DFT results

NaAlSi (P63/mmc) by vdW-DF3-opt2 => volume 23 Å³/atom [experiment: NaAlSi (P4/nmm): volume 21.03 Å³/atom (diffraction)]
LiTlCaO3 (P21/m) by r2SCAN => volume 13 Å³/atom